Computed values

[r2SCAN+rVV10] PuTl2CsI6 [P1, No. 1]: calculated band gap = 1.0 eV
[HSE06] β-cristobalite SiO2 [I-42d, No. 122]: calculated band gap = 7.6 eV [experiment: SiO2 (amorphous, fused silica): band gap 9.0 eV (298 K)]
[HSE06] MnCa3N3 [Cmcm, No. 63]: calculated band gap = 1.5 eV
[WC] Ir3PtGe2 [P-6m2, No. 187]: calculated band gap = 0.0 eV
[HSE06] Fe2Si3 [P-3m1]: calculated band gap = 0.0 eV
[r2SCAN+rVV10] PmAcS3 [Pnma] (remark: 4f levels left out): calculated band gap = 1.4 eV
[HSE06] zinc-blende CoO: calculated band gap = 2.4 eV
[HSE06] CdCaTeO5 [C2, No. 5]: calculated band gap = 3.1 eV
[HISS+SOC] CuPd2La2 (100) surface [Immm, No. 71], film thickness 6.8 Å: calculated band gap = 0.0 eV
[optB88-vdW] Ca4Ba3O7 [Immm, No. 71]: calculated band gap = 2.3 eV
[r2SCAN+SOC] Ta8Al [I4/mmm], -1% biaxial strain in the (001) plane: calculated band gap = 0.0 eV
[DD-r2SCANH with spin-orbit coupling] AlBeAsTe [P3m1, No. 156]: calculated band gap = 2.6 eV
[r2SCAN+rVV10] HfTeSe [P3m1, No. 156]: calculated band gap = 0.0 eV
[DD-r2SCANH] Tl4PbTe3 [I4/mcm], on the r2SCAN+rVV10 structure (remark: without spin–orbit coupling, which may invert its bands): calculated band gap = 0.6 eV [experiment: band gap 0.19 eV (tetragonal, single crystal, ellipsometry / UV-vis diffuse reflectance)]
[HSE06] hexagonal Al4SiC4: calculated band gap = 1.1 eV [experiment: band gap 2.5 eV (hexagonal wurtzite-type Al4SiC4, phase modulated spectroscopic ellipsometry)]
[r²SCAN] TiGa4Sc2CdO12 [P-1, No. 2]: calculated band gap = 3.4 eV
[WC] ZrScGa4 [P6/mmm]: calculated band gap = 0.0 eV
[LDA] Au3VTe4 [P-43m]: calculated band gap = 0.5 eV
[r2SCANh] Sr3Ge2O7 [I4/mmm, No. 139]: calculated band gap = 3.3 eV
[r2SCAN+D3(BJ)] Sc2AsSe [R-3m, No. 166]: calculated band gap = 0.0 eV
[N12-SX] Pb5SnSe6 [P-3m1], +3% uniaxial strain along [0001]: calculated band gap = 0.5 eV
[HSE06] PuRb3F6 [C2, No. 5]: calculated band gap = 3.4 eV
[GW (G0W0@PBE)] In2IClBr4 [P1, No. 1]: calculated band gap = 3.8 eV
[HSE06] PtPb2O6 [Pnnm, No. 58]: calculated band gap = 1.0 eV
[GW (G0W0@r2SCAN)] Ba5Sb2O2 [P4/mmm, No. 123]: calculated band gap = 1.3 eV
[HSE06] HgCuKF6 [P312, No. 149]: calculated band gap = 3.5 eV
[HSE06] BeK2Cl4 [P2_1/m, No. 11]: calculated band gap = 7.0 eV
[r2SCAN+U] TiMn2CdO6 [R3, No. 146]: calculated band gap = 1.1 eV
[HSE06] RuNdCa2O6 [Pc, No. 7] (remark: 4f levels left out): calculated band gap = 2.7 eV
[HSE06] LiPtSr2 [Cm, No. 8]: calculated band gap = 0.0 eV
[r²SCAN] PrCo2As2 [I4/mmm] (remark: 4f levels left out): calculated band gap = 0.0 eV
[PBEsol] NbLaSi3 [P6_3/mmc, No. 194]: calculated band gap = 0.0 eV